DFT results

Compound; Space group; Functional; R2SCAN gap without the coupling [eV]; observed
C4H7BF2N2O2; P2_1/c; r²SCAN; 3.21; -
ScMoO4Cl; P4/nmm; r²SCAN; 3.41; -
CaSnSe2; P4/nmm; r²SCAN; 0.48; -
Ga2S3; Cmc21; r²SCAN; 2.09; Ga2S3 (α): optical gap 3.42 eV (77 K)
SrGa2Si2O8; C2/c; r²SCAN; 4.67; -
C3H7N3O5; C2/c; r²SCAN; 5.42; -
V2O5; P1; r²SCAN; 2.66; V2O5 (Pmmn): band gap 2.3 eV
Ca2Pd3O8; C2/m; r²SCAN; 1.43; -
catamarcaite Cu6GeWS8; -; r²SCAN; 1.19; -
LaAlO3; P-1; r²SCAN; 4.94; LaAlO3 (amorphous): band gap 5.6 eV
PtAl2Br4Cl4; C2/m; r²SCAN; 2.15; -
Na6FeH8; Fm-3m; r²SCAN; 0.88; -
PbMg2Cl6; P-31m; r²SCAN; 4.73; -
C20H24N4O6; P-1; r²SCAN; 3.41; -
C5H9Al3FN2O12P3; P-1; r²SCAN; 4.92; -
TlCaCl3; Cmcm; r²SCAN; 4.52; -
K4CdCl6; R-3c; r²SCAN; 4.81; -
Sr3Cu2Sc2O5S2; I4/mmm; r²SCAN; 2.26; band gap 3.3 eV (polycrystal, 295 K, diffuse reflectance)
Rb2ScInBr6; R-3; r²SCAN; 2.43; -
C4H4B2N20; P-1; r²SCAN; 2.01; -
BaPTe3; P2_1/c; r²SCAN; 1.37; -
RbCN3O6; P2_1/c; r²SCAN; 2.57; -
K2TiTeS2; Cmcm; r²SCAN; 0.89; -
Sr2MgZrS5; Cmc2_1; r²SCAN; 1.56; -
Sr2InO3Br; P4/nmm; r²SCAN; 2.85; -
SrYCuTeSe2; Cmcm; r²SCAN; 1.10; -
C5H5CuIN3O; C2/c; r²SCAN; 0.71; -
CuInHfS3; P2_1/m; r²SCAN; 0.80; -
CaZnBr4; Cmcm; r²SCAN; 3.92; -
BaAs2; Pc; r²SCAN; 0.54; -
ordered RbYTe0.5S1.5; P3m1; r²SCAN; 1.33; -
Li2SiSe3; Cmc2_1; r²SCAN; 2.73; -